Calculated properties

We ran PBE on Al2LiRh (space group Fm-3m) (+2% biaxial strain in the (001) plane) and found that its lowest optical phonon at the zone centre (negative if imaginary) is 190.0 cm⁻¹.
When NbSb3Sc2 (space group R-3m) is calculated with PBE, the energy of formation is -0.62 eV/atom.
When WRu2 (space group I4/mmm) is calculated with PBEsol, the computed band gap is 0.00 eV.
When BiCo4Cu3O12 (space group Im-3) is calculated with r²SCAN, the density is 7.59 g/cm³ and the cohesive energy is 4.40 eV/atom.
When wurtzite cadmium(II) telluride is calculated with PBE, the lowest optical phonon at the zone centre (negative if imaginary) is 27.33 cm⁻¹.
When FeBr2F (space group P42/mmc) is calculated with r²SCAN+rVV10, the computed least direct gap is 1.07 eV.
We ran r²SCAN on AsBa2 (space group P-3m1) and found that its volume is 54.3 Å³/atom. Experiment gives AsBa2 (I4/mmm) a volume of 38.07 Å³/atom (diffraction).
We ran r²SCAN+rVV10 on barium aluminum sulfide (space group Ama2) and found that its density is 3.01 g/cm³, its energy above competing phases is 13 meV/atom and its cohesive energy is 4.87 eV/atom.
When As3Sn4 (space group R-3m) is calculated with r²SCAN+rVV10, the volume is 24.9 Å³/atom. In experiments on As3Sn4 (R-3m), the volume is 24.76 Å³/atom (diffraction).
When As4Si2Sr3 (space group C2/c) is calculated with HSE06, the computed band gap is 1.54 eV.
We ran PBE on C11b AlCr2 (space group I4/mmm) (-1% uniaxial strain along [110]) and found that its mean transverse strain is 0.275 %.
When Ba3Ir2B2 (space group I4/mcm) is calculated with r²SCAN, the density is 7.20 g/cm³, the energy above competing phases is 135 meV/atom, the cohesive energy is 5.00 eV/atom and the states at Fermi level is 0.56 per eV per atom.
When Au2BrCl (space group Cmm2) (temperature: 300, carriers: holes, doping: 19) is calculated with r²SCAN, the mobility of holes at 300 K by AMSET along the second-best axis is 60 cm²/(V s), the share of polar phonons in the pure crystal's scattering of holes at 300 K is 91 %, the mobility with 10¹⁹ holes per cm³ at 300 K by AMSET is 55 cm²/(V s), the conductivity with 10¹⁹ holes per cm³ at 300 K by AMSET is 87 S/cm, the holes' deformation potential is 2.1 eV and the electronic permittivity, as AMSET was given it is 5.4.
We ran PBEsol on Ag2AuSn (space group P-3m1) and found that its elastic constant C13 is 86.42 GPa, its elastic constant C33 is 149.4 GPa, its elastic constant C44 is 29.34 GPa, its Drude plasma energy (mean over directions) is 8.430 eV, its Drude plasma energy (in the basal plane) is 8.756 eV and its Drude plasma energy (along c) is 7.737 eV.
We ran r²SCAN+rVV10 on BaS2Sn (space group P2_1/c) and found that its energy of formation is -1.49 eV/atom.
We ran r²SCAN on Be2H2Ni5 (space group I4/mmm) and found that its density is 7.44 g/cm³, its energy above competing phases is 7 meV/atom, its cohesive energy is 4.15 eV/atom and its states at Fermi level is 0.36 per eV per atom.
When AgLiS (space group Cmcm) is calculated with rSCAN, the computed band gap is 2.05 eV.
We ran r²SCAN on Y6NiSi2 (space group P-62m) and found that its energy of formation is -0.48 eV/atom.
When a sheet of BiSbSe3 (space group R3m) (2 layers) is calculated with PET-OMat-S+D3(BJ) (machine-learned potential), the cleavage energy is 0.37 J/m2.
When selenium disulphide (space group P-3m1) is calculated with r²SCAN+D4, the net moment is 0.00 μB/atom.
When BiFO2Pb (space group Pmn2_1) is calculated with r²SCAN, the computed band gap is 2.55 eV.
When LiO5SbSi (space group Cc) is calculated with r²SCAN, the net moment is 0.00 μB/atom.
We ran PBE+D3(BJ) on a two-dimensional crystal of PtSe3TeTi (space group Cm) (1 layer) and found that its cleavage energy is 0.51 J/m2.
We ran r²SCAN on AlAs2LiSr (space group P2/m) and found that its net moment is 0.00 μB/atom.
We ran r²SCAN+rVV10 on Hg2P2O7·2H2O (space group P-1) and found that its largest Brillouin figure n⁷p²/ρv is 215.5 10⁻⁹ m² s/kg, its change of the mean refractive index with pressure is 9.06 10⁻³ per GPa, its largest stress-optic coefficient is 26.83 per TPa and its largest acousto-optic figure of merit for longitudinal sound is 17.7 10⁻¹⁵ s³/kg.
When 2H-stannic sulfide (space group P-3m1) (+1% biaxial strain in the (0001) plane) is calculated with PBE+D3, the mean electron mass is 0.39 m_e.
We ran HSE06@PBE on MgO2Sn (space group Pm) (at 5 GPa) and found that its computed smallest direct gap is 2.071 eV.
We ran rev-vdW-DF2 on Ti2AuH2 (space group I4/mmm) and found that its energy of formation is -0.46 eV/atom.
When TlInSe2 (space group P63/mmc) is calculated with r²SCAN+rVV10, the net moment is 0.00 μB/atom.
When FHgO2Se (space group P2_1/c) is calculated with HSE06, the computed band gap is 4.11 eV.
We ran r²SCAN on InIr3S6 (space group R3) and found that its bulk modulus is 143 GPa.
We ran PBEsol on BaNiSn3 (space group I4mm) and found that its phonon-limited resistivity at 300 K along the best direction is 17.36 μΩ cm, its ratio of the highest to the lowest resistivity by direction is 1.44, its phonon-limited resistivity at 77 K by Ziman's formula is 3.75 μΩ cm, its rise of the phonon-limited resistivity with temperature at 300 K is 0.35 % per K, its Drude lifetime of the electrons at 300 K is 14.5 fs and its plasma energy in PBEsol is 4.18 eV.